When ordered In0.5Ga0.5Se0.5Te0.5 (space group #156) (-1.5% biaxial strain in the (0001) plane) is calculated with HSE06+D3, the min. optical phonon freq. at Γ (imag. as negative) is 10.85 1/cm.

We ran HSE06 on CeAm2O4 (space group #55) and found that its calculated band gap is 0.5 eV.

We ran r2SCAN+rVV10 on (NH4)2PO2NH2S (space group P-1) and found that its n(H 1s) per atom summed over filled states is 0.5, its hydrogen 1s band centre (filled states only, valence band top at zero) is -7.80 eV, its n(S 3p) per atom summed over filled states is 4.8 and its sulfur 3p band centre (filled states only, valence band top at zero) is -0.97 eV.

When Tl2SrPb2Se4 (space group #12) (on the lattice of Cs2SrPb2Se4) is calculated with PBEsol (remark: without LO-TO splitting), the highest optical phonon frequency at Γ is 163 1/cm.

We ran r2SCAN with HSE06 band edges on a Cr_Zr center in Ba2PtZrO6 (space group #225) (in the growth that favours it most) (remark: further charges may be stable) and found that its formation energy with the Fermi level at midgap is 1.84 eV.

When an In_Bi center in Bi3In5S12 (space group #12) (site 4i at 0.45 0 0.29) is calculated with HSE06 (remark: further charges may be stable), the (0/−2) level relative to the valence band maximum is 1.69 eV and the (0/−2) level's depth below the conduction band minimum is 0.40 eV.

When FePdCl5 (space group #15) is calculated with r2SCAN+U+rVV10, the n(Fe 3d) per atom summed over filled states is 5.9, the iron 3d band centre (filled states only, valence band top at zero) is -5.90 eV, the n(Pd 4d) per atom summed over filled states is 8.7, the palladium 4d band centre (filled states only, valence band top at zero) is -1.71 eV, the n(Cl 3p) per atom summed over filled states is 5.4 and the chlorine 3p band centre (filled states only, valence band top at zero) is -2.49 eV.

When a S_Bi center in AcBi3S6 (space group #11) (site 2e at 0.34 0.25 0.9) is calculated with r2SCAN+rVV10 with HSE06 band edges (remark: further charges may be stable), the zero-phonon line (ZPL) for hole capture at q = -1 is 1.03 eV, the relaxation energy for hole capture in charge state -1 is 0.40 eV, the mean phonon energy ħω for hole capture at q = -1 is 21 meV, the Huang–Rhys factor (lower bound) for hole capture in the -1 charge state is 19.4, the crossing-point barrier for nonradiative multiphonon hole capture by the center in charge state -1 is 0.25 eV and the emission peak energy for radiative hole capture in charge state -1 is 0.63 eV.

We ran r2SCAN+U on Rb3Y3NpO8 (space group R-3m) and found that its hull distance is 25 meV atom⁻¹ and its crystal density is 5.32 g/cm3.

When Y6RhIn2 (space group #189) is calculated with r2SCAN, the enthalpy of formation is -0.6 eV atom⁻¹.

Experiment gives TiO2 (TiO2(B)) a band gap of 3.0 eV (n-type). Experiment gives TiO2 (anatase, I41/amd) a smallest direct gap of 3.5 eV. We ran HSE06 on TiO2 (titania) (space group #62) and found that its calculated minimum vertical gap between the valence and conduction bands is 4.96 eV and its calculated band gap with SOC is 4.77 eV.

We ran r2SCAN+rVV10 on RbMnSbSe3 (space group #36) and found that its size of the spin moment per manganese atom with spin-orbit interaction included is 4.19 Bohr magnetons.

When Hf2ZrS4Se2 (space group P1) is calculated with DD-RSH-CAM, the calculated largest energy gap near the Fermi level is 1.625 eV and the calculated energy gap between occupied and unoccupied states is 1.625 eV.

We ran r2SCAN on B20 FeGe (space group P213) and found that its crystal density is 8.10 g/cm3, its decomposition energy ΔE_d (compound minus competing phases) is 164 meV atom⁻¹, its E_coh is 4.16 eV atom⁻¹ and its N(E_F) is 0.30 per eV per atom.

When ThO2 (110) (Fm-3m) on a CdCN2 (11-20) (R-3m) substrate is calculated with r2SCAN+rVV10 with HSE06 band edges, the VBO (ThO2 − CdCN2) is -1.53 eV and the CBO (ThO2 − CdCN2) is 0.90 eV.

We ran r2SCAN+rVV10 on Gd(NO3)3·6H2O (space group #2) and found that its width of the fully spin-polarized energy window below the VBM is 0.08 eV and its opposite-spin CBM relative to the overall CBM is 0.01 eV.

When Y4Rh7P6 (space group Im-3m) is calculated with r2SCAN, the ⟨V_Bader⟩(Y) is 13.2 Å³, the ⟨V_Bader⟩(Rh) is 16.6 Å³ and the ⟨V_Bader⟩(P) is 17.2 Å³.

When CsNaVF2Br4 (space group I-4m2) is calculated with PBEsol, the enthalpy of formation is -1.8 eV atom⁻¹.

When In2GaVO6 (space group #146) is calculated with r2SCAN+U, the magnitude of e²qQ/h at the V site is 10.6 MHz and the highest-frequency V NQR line is 2.27 MHz.

When C3H9AsN6O4 (space group P-1) is calculated with r2SCAN+rVV10, the B_0 is 24 GPa.

We ran r2SCAN+U on NaWF5 (space group #15) and found that its CBM effective mass is 32.00 m0.

When LaSmCr2O8 (space group #119) is calculated with HSE06 (remark: 4f levels left out), the calculated band gap is 2.2 eV.

We ran r2SCAN on La3CuAu2In3 (space group P-62m) and found that its interband part of Im ε(ω) at a photon energy of 0.5 eV is 71, its interband part of Im ε(ω) at a photon energy of 0.75 eV is 48, its interband part of Im ε(ω) at a photon energy of 1 eV is 45, its interband part of Im ε(ω) at a photon energy of 1.25 eV is 35, its interband part of Im ε(ω) at a photon energy of 1.5 eV is 29 and its interband part of Im ε(ω) at a photon energy of 2 eV is 21.

When Al2NP (space group R3m) (at 2.5 GPa) is calculated with HSE06, the calculated smallest direct gap is 0.327 eV.

When LaFeO4 (space group #141) is calculated with r2SCAN+U, the enthalpy of formation is -2.2 eV atom⁻¹.

We ran r2SCAN on Ca3Au on Si(001) and found that its interface energy per unit area is -0.39 J m⁻².

We ran r2SCAN with spin–orbit coupling on Bi2O2S (bismuth oxysulfide) (space group #139) (remark: The undoped crystal's own electrons and holes change the coefficient by 10 μV/K or more up to 10¹⁹ per cm³ at 900 K, and the second set's often at heavier doping and lower temperature too. Those values hang on the gap, and on giving electrons and holes the same relaxation time. r2SCAN usually makes a gap too narrow. HSE06 gives these bands a gap of 1.27 eV) and found that its undoped electrical conductivity over relaxation time at 600 K is 0.0023 ×10¹⁸ per Ω m s and its undoped electrical conductivity over relaxation time at 900 K is 0.078 ×10¹⁸ per Ω m s.

We ran r2SCAN+rVV10 with HSE06 band edges on a Bi_Se center in Ca2Bi2Se5 (space group #164) (site 2d at 1/3 2/3 0.41) (remark: further charges may be stable) and found that its (+3/−1) level relative to the valence band maximum is 0.51 eV and its (+3/−1) level's depth below the conduction band minimum is 0.93 eV.

We ran r2SCAN on mullite-type Al5O6(BO3) and found that its enthalpy of formation is -3.2 eV atom⁻¹.

We ran optB88-vdW on AgCuV2O4 (space group #187) (remark: doubtful: it includes the strain energy of another functional's geometry) and found that its enthalpy of formation is -1.8 eV atom⁻¹.

As measured, Fe2TiO4 (Fd-3m) has a volume of 11.14 Å³/atom (diffraction). When Fe2TiO4 (space group Imma) is calculated with HSE06+D3 (remark: D3 may have made this false), the atomic volume is 11 Å³ per atom.

When a ThFe2Al10(001) slab (space group #63) (outermost layer ThAl4, subsurface Al and, on the other side, outermost layer Al, subsurface Al and Fe2Al2) is calculated with r2SCAN, the average surface energy is 1.33 J m⁻² and the average isotropic surface stress (positive = tensile) is 1.5 N/m.